First-principles data

Calculations on InSc3STe5 in Cm with DFT-HSE06 yield a computed minimum direct band gap of 1.266 eV and a hole eff. mass (directional harmonic avg.) of 0.425 m_0. Calculations on Al2SeS in No. 11 with r2SCANh yield a computed minimum direct band gap of 2.794 eV. With GW (G0W0@r2SCAN), we obtain for Zr2La2O7 in No. 12 a computed minimum direct band gap of 5.758 eV. Calculations on the (010) surface of Li2BrI in Cm (10.8 Å film) with HISS yield a computed minimum direct band gap of 5.874 eV. Calculations on Cu2ZnBr4 in P-42m with DFT-HSE06 yield a computed minimum direct band gap of 2.771 eV. With PBE0-1/3, we obtain for ZnCd5SSe5 in No. 156 (-3% (0001) biaxial strain, out-of-plane dimension fixed) a computed minimum direct band gap of 2.841 eV. Calculations on HfBa2S2Se2 in No. 139 (+2.4% (001) biaxial strain) with DD-r2SCANH yield a computed minimum direct band gap of 1.921 eV. Calculations on Hg2Mg2S3Se in No. 160 (-2% (11-20) biaxial strain) with DFT (LDA) yield a computed minimum direct band gap of 0.225 eV. With GW (G0W0@r2SCAN), we obtain for Zn2CdMg5O8 in No. 123 (under an applied pressure of 10 GPa) a computed minimum direct band gap of 5.319 eV. Experiment gives GaAgSe2 (I-42d) a band gap of 1.79 eV. Calculations on GaAgSe2 in No. 72 with HSE06+D3 yield a computed minimum direct band gap of 2.407 eV and a hole eff. mass (directional harmonic avg.) of 0.794 m_0. Calculations on Cd3Zn2SSe4 in No. 44 with r2SCANh yield a computed minimum direct band gap of 1.915 eV. With PBE0-1/3, we obtain for Ge2H2Cl4 in No. 14 a computed minimum direct band gap of 6.865 eV. With DFT-HSE06, we obtain for Al2CaGe2O8 in No. 147 a computed minimum direct band gap of 5.795 eV. Calculations on the (100) facet of Hg2SeTe in No. 31 (film thickness 9.0 Å) with DFT-HSE06 yield a computed minimum direct band gap of 1.311 eV. Calculations on the (010) surface of In3NAsSb in Cm (4.1 Å film) with DFT-r2SCAN yield a computed minimum direct band gap of 2.000 eV. With DFT-HSE06, we obtain for Hf2BiKO6 in No. 146 a computed minimum direct band gap of 5.064 eV and a median photon energy hν for optical transitions of 8.988 eV. Calculations on RbPbTlBr6 in P312 (+1.5% biaxial strain in the (11-20) plane, other dimensions held) with DFT-HSE06 yield a computed minimum direct band gap of 2.491 eV. With HSE03, we obtain for Ag2H6N2IBr in No. 6 a computed minimum direct band gap of 3.123 eV. Calculations on LaLuNb2O8 in Cm (+2% biaxial strain in the (001) plane) with DFT-HSE06 yield a computed minimum direct band gap of 4.493 eV. Calculations on cubic ZnO2 (+1% (001) biaxial strain) with DFT-HSE06 yield a computed minimum direct band gap of 4.557 eV, an E_strained − E_unstrained of 1.480 meV/atom and an average of the two in-plane principal stresses (tension taken as positive) of 2.381 GPa. Calculations on ScSI in R-3m (on the lattice of YSI) with r2SCAN+D3(BJ) yield a computed minimum direct band gap of 2.364 eV. With DFT-r2SCAN, we obtain for Sr2ZnTe2F2 in P-4m2 (+1.2% biaxial strain in the (100) plane) a computed minimum direct band gap of 2.129 eV. With DFT-PBEsol, we obtain for Na2SrSiS3Se in No. 1 (at the lattice parameters of SrAg2SiS3Se) a computed minimum direct band gap of 2.375 eV. Calculations on In2BiLaO6 in No. 31 with DFT-r2SCAN yield a computed minimum direct band gap of 3.354 eV.